Calculated properties

Compound; Space group; System; Method; Remark; Result; observed
Ca4AsNSe; I4mm; -; DFT-r2SCAN; -; "phonon contribution to the entropy (T = 50 K) 24.5 J/(mol K); phonon contribution to the entropy (T = 100 K) 78.4 J/(mol K); phonon contribution to the entropy (T = 200 K) 165.9 J/(mol K); phonon contribution to the entropy (T = 298 K) 226.8 J/(mol K); phonon contribution to the entropy (T = 600 K) 343.0 J/(mol K); phonon contribution to the entropy (T = 1000 K) 430.5 J/(mol K)"; -
Ag2Ga3Y3; Cmcm; -; DFT-r2SCAN; -; "energy above hull (E_hull) 35 meV per atom; E_coh 3.91 eV/atom; D(EF) 0.52 per eV per atom; bare electronic specific heat coefficient γ 9.76 mJ/(mol K²); theoretical density 6.61 g/cm3"; -
Pd3Cu3Zn2; Pmmm; -; DFT-r2SCAN; -; "energy above hull (E_hull) 40 meV per atom; E_coh 3.69 eV/atom; D(EF) 0.26 per eV per atom; bare electronic specific heat coefficient γ 4.88 mJ/(mol K²); theoretical density 10.06 g/cm3"; -
PaCoGeH; P-6m2; -; DFT-r2SCAN; -; "energy above hull (E_hull) 0.0 meV per atom; E_coh 4.91 eV/atom; D(EF) 0.34 per eV per atom; bare electronic specific heat coefficient γ 3.20 mJ/(mol K²); theoretical density 10.94 g/cm3; ΔHf (incl. SOC) -0.600 eV/atom"; -
CoFeTiV; F-43m; -; PBEsol+DMFT; doubtful: differences from other cells or methods may come from unequal k-meshes, smearings or other settings; Sommerfeld coefficient γ 34.024 mJ/(mol K²); -
B2 CoFe; -; -; r²SCAN, harmonic; -; "first phonon band gap edge ratio from r2SCAN (upper/lower, 1 when there is no gap) 1; r2SCAN ZPE 43.6 meV per atom; vib. entropy (298 K, r2SCAN) 48.0 J/(mol K)"; -
Ba7MgTa16O48; Cm; -; r²SCAN, harmonic, at constant volume; -; CV(298 K) from r2SCAN harmonic phonons 1361 J/(mol K); -
Ca6PSr2; Fm-3m; -; DFT-r2SCAN; -; "energy above hull (E_hull) 71 meV per atom; E_coh 2.47 eV/atom; D(EF) 0.69 per eV per atom; bare electronic specific heat coefficient γ 14.58 mJ/(mol K²); theoretical density 1.97 g/cm3"; -
Ag4Al7; P1; -; DFT-r2SCAN; -; "energy above hull (E_hull) 56 meV per atom; E_coh 3.30 eV/atom; D(EF) 0.30 per eV per atom; bare electronic specific heat coefficient γ 7.8 mJ/(mol K²); theoretical density 5.70 g/cm3"; -
Ag2BeS4Sn; I-42m; -; DFT-r2SCAN; -; "isochoric heat capacity CV at T = 50 K 61.6 J/(mol K); isochoric heat capacity CV at T = 100 K 105.6 J/(mol K); isochoric heat capacity CV at T = 200 K 157.6 J/(mol K); isochoric heat capacity CV at T = 298 K 176.8 J/(mol K); isochoric heat capacity CV at T = 600 K 193.6 J/(mol K); isochoric heat capacity CV at T = 1000 K 197.6 J/(mol K)"; -
IrS2; C2/m; -; DFT-r2SCAN; -; "energy above hull (E_hull) 49 meV per atom; E_coh 4.82 eV/atom; D(EF) 0.35 per eV per atom; bare electronic specific heat coefficient γ 2.49 mJ/(mol K²); theoretical density 8.52 g/cm3; ΔHf (incl. SOC) -0.470 eV/atom"; "IrS2 (Pnma): cohesive energy = 4.77 eV per atom, formation enthalpy = -0.45949 eV/atom (298 K); IrS2 (orthorhombic, Pnma): density = 8.43 g/cm³"
copper barium tin sulfide (BaCu2SnS4); P3121; -; r²SCAN, harmonic, at constant volume; -; CV(298 K) from r2SCAN harmonic phonons 185.6 J/(mol K); -
AuPd14Te; Amm2; -; DFT-r2SCAN; -; "energy above hull (E_hull) 55 meV per atom; E_coh 3.98 eV/atom; D(EF) 1.17 per eV per atom; bare electronic specific heat coefficient γ 44.0 mJ/(mol K²); theoretical density 12.12 g/cm3; ΔHf (incl. SOC) -0.037 eV/atom"; -
Y2Mn2O7; Fd-3m; -; r²SCAN+U; -; "isochoric heat capacity CV at T = 50 K 21 J/(mol K); isochoric heat capacity CV at T = 100 K 68 J/(mol K); isochoric heat capacity CV at T = 200 K 155 J/(mol K); isochoric heat capacity CV at T = 298 K 204 J/(mol K); isochoric heat capacity CV at T = 600 K 253 J/(mol K); isochoric heat capacity CV at T = 1000 K 266 J/(mol K)"; -
LaRu2GeP; I4mm; -; PBEsol+DMFT; -; Sommerfeld coefficient γ 4.980 mJ/(mol K²); -
Ba3In4Sn2; C2/m; -; DFT-r2SCAN; -; "energy above hull (E_hull) 18 meV per atom; E_coh 3.14 eV/atom; D(EF) 0.34 per eV per atom; bare electronic specific heat coefficient γ 7.20 mJ/(mol K²); theoretical density 5.77 g/cm3; ΔHf (incl. SOC) -0.673 eV/atom"; -
Ir2Rh(0001) slab; P-3m1; thickness t = 6.6 Å; PBEsol+DMFT; -; Sommerfeld coefficient γ 13.011 mJ/(mol K²); -
ordered Pd2Sb0.5As0.5; Cmc21; -; r²SCAN+rVV10, harmonic, at constant volume; -; CV(298 K) from r2SCAN harmonic phonons 72.0 J/(mol K); -
iron(III) vanadate (FeVO4); C2/m; -; a learned potential, harmonic, at constant volume, on a structure that the potential relaxed and DFT didn't; -; MLIP harmonic CV(298 K) 110.4 J/(mol K); -
beta-germanium(IV) sulfide (GeS2); P21/c; -; r²SCAN+rVV10; -; "isochoric heat capacity CV at T = 50 K 19.5 J/(mol K); isochoric heat capacity CV at T = 100 K 36.3 J/(mol K); isochoric heat capacity CV at T = 200 K 57.0 J/(mol K); isochoric heat capacity CV at T = 298 K 65.4 J/(mol K); isochoric heat capacity CV at T = 600 K 72.3 J/(mol K); isochoric heat capacity CV at T = 1000 K 73.8 J/(mol K)"; GeS2 (phase not stated): heat capacity = 15.702 cal/(mol K) (298 K)
HfInTi; P4/nmm; at the lattice parameters of HfZrIn; PBEsol+DMFT; -; Sommerfeld coefficient γ 8.487 mJ/(mol K²); -
Cu2PtZn; I-4m2; -; DFT-r2SCAN; -; "energy above hull (E_hull) 25 meV per atom; E_coh 4.04 eV/atom; D(EF) 0.25 per eV per atom; bare electronic specific heat coefficient γ 2.36 mJ/(mol K²); theoretical density 12.45 g/cm3; ΔHf (incl. SOC) -0.293 eV/atom"; -
Al2AuBaPd; P4/nmm; -; DFT-r2SCAN; -; "energy above hull (E_hull) 102 meV per atom; E_coh 4.04 eV/atom; D(EF) 0.45 per eV per atom; bare electronic specific heat coefficient γ 5.25 mJ/(mol K²); theoretical density 7.45 g/cm3; ΔHf (incl. SOC) -0.705 eV/atom"; -
B2FeMn; Amm2; -; DFT-r2SCAN; -; "isochoric heat capacity CV at T = 50 K 3.2 J/(mol K); isochoric heat capacity CV at T = 100 K 20.4 J/(mol K); isochoric heat capacity CV at T = 200 K 52.0 J/(mol K); isochoric heat capacity CV at T = 298 K 70.4 J/(mol K); isochoric heat capacity CV at T = 600 K 90.4 J/(mol K); isochoric heat capacity CV at T = 1000 K 96.0 J/(mol K)"; -
Ca2HgSb; Amm2; -; r²SCAN+rVV10; -; "energy above hull (E_hull) 36 meV per atom; E_coh 2.92 eV/atom; D(EF) 0.22 per eV per atom; bare electronic specific heat coefficient γ 2.08 mJ/(mol K²); theoretical density 5.80 g/cm3; ΔHf (incl. SOC) -0.955 eV/atom"; -
ReB2-type osmium diboride (OsB2); -; -; DFT-r2SCAN; -; "energy above hull (E_hull) 13 meV per atom; E_coh 7.05 eV/atom; D(EF) 0.31 per eV per atom; bare electronic specific heat coefficient γ 2.22 mJ/(mol K²); theoretical density 12.98 g/cm3; ΔHf (incl. SOC) -0.205 eV/atom"; "OsB2 (Pmmn): Sommerfeld coefficient = 1.95 mJ/(mol K²) (below 10 K, by heat capacity, on a single crystal); OsB2 (orthorhombic, Pmmn): density = 12.83 g/cm³ (theoretical density from lattice)"
hcp Ir; P63/mmc; -; DFT-PBEsol; -; "lowest optical phonon frequency at Γ (imaginary shown as negative) 128.0 cm-1; directionally averaged linear coefficient of thermal expansion (CTE) at 300 K 6.367 ppm/°C; in-plane (⊥ c) coefficient of linear thermal expansion at 300 K 6.223 ppm/°C; linear thermal expansivity along c at 300 K 6.655 ppm/°C; Grüneisen γ(300 K) 2.518; constant-pressure heat capacity (Cp) at 300 K 25.14 J/(mol K)"; "Ir (Fm-3m): linear thermal expansion coefficient = 6.8 10⁻⁶/K (approximate design value), Grüneisen parameter = 2.39, heat capacity = 25.8 J/(mol K) (273 to 373 K); Ir (fcc, Fm-3m): linear thermal expansion coefficient = 6.5 10⁻⁶/K (293 to 373 K), linear thermal expansion coefficient = 6.6 10⁻⁶/K (293 K)"
lanthanum aluminum oxide (LaAlO3); Imma; -; DFT-PBEsol; -; "lowest optical phonon frequency at Γ (imaginary shown as negative) 40.41 cm-1; directionally averaged linear coefficient of thermal expansion (CTE) at 300 K 8.223 ppm/°C; Grüneisen γ(300 K) 1.673; constant-pressure heat capacity (Cp) at 300 K 95.35 J/(mol K); standard entropy at 298.15 K 90.20 J/(mol K)"; "La2Al2O6 (R-3c): heat capacity = 185.29 J/(mol K) (298 K); LaAlO3 (phase not stated): linear thermal expansion coefficient = 10 10⁻⁶/K (indicative value)"
Al3Sr3Zn; C2/m; -; DFT-r2SCAN; -; "energy above hull (E_hull) 43 meV per atom; E_coh 2.75 eV/atom; D(EF) 0.50 per eV per atom; bare electronic specific heat coefficient γ 8.19 mJ/(mol K²); theoretical density 3.31 g/cm3"; -
Ag5InMg2; Pbam; -; DFT-r2SCAN; -; "energy above hull (E_hull) 12 meV per atom; E_coh 2.65 eV/atom; D(EF) 0.26 per eV per atom; bare electronic specific heat coefficient γ 4.80 mJ/(mol K²); theoretical density 8.03 g/cm3"; -
NNb3Zn3; Fd-3m; -; DFT-r2SCAN; -; "energy above hull (E_hull) 0.0 meV per atom; E_coh 4.68 eV/atom; D(EF) 0.58 per eV per atom; bare electronic specific heat coefficient γ 9.52 mJ/(mol K²); theoretical density 8.28 g/cm3"; -
In3Nd2PmTe6; C2/m; -; r²SCAN+rVV10; 4f levels left out; "energy above hull (E_hull) 41 meV per atom; D(EF) 0.02 per eV per atom; bare electronic specific heat coefficient γ 0.7 mJ/(mol K²); theoretical density 6.15 g/cm3; ΔHf (incl. SOC) -1.141 eV/atom"; -